- monoclinic MgZn₂(AsO₄)₂ (P2₁/c), Mo_As center: r²SCAN with HSE06 band edges spectral width of the emission at T = 300 K (h⁺ capture, initial q = 0) 0.80 eV
- orthorhombic BaSrCu₂O₄ (Amm2), at a temperature of 600 K: DFT-r2SCAN median mean free path of heat carriers 7.0 nm, median vg (heat carriers) 2.6 km s⁻¹, thermal-conductivity-weighted median phonon lifetime 2.8 ps
- SrZnGaN (P4/nmm): optB88-vdW (remark: doubtful) density of states N(E) averaged over approximately EF ± 0.2 eV 0.274 states/eV per atom
- cubic LiMgPtBi (F4̄3m), cell parameters taken from LiMgPtSb: MACE-MPA-0 (machine-learned potential) bulk modulus B 99 GPa
- orthorhombic CsSrBr₃ (Pnma): a photodiode's simulation (drift-diffusion, with HSE06's gap and AMSET on r²SCAN's bands) bandwidth (BW) as a photodiode 2.53 GHz, product of 3 dB bandwidth and QE 2.53 GHz, J_sat 221.0 A/cm², photodiode quantum efficiency (QE) at 193 nm 100 %
- LaCrO4F (C2/m): DFT-r2SCAN C44 6.3 GPa, C55 23.0 GPa, C66 -0.1 GPa, C15 8.4 GPa, C25 -3.4 GPa, C35 2.2 GPa
- monoclinic KLiSi₂O₅ (P2₁): DFT-r2SCAN average volume per atom 13.1 Å³/atom [observed: volume = 12.99 Å³/atom (150 K, diffraction)]
- orthorhombic CsMgPuS₃ (Cmcm): r²SCAN+rVV10 magnitude of CQ(Mg) 7.40 MHz, highest Mg NQR frequency 2.13 MHz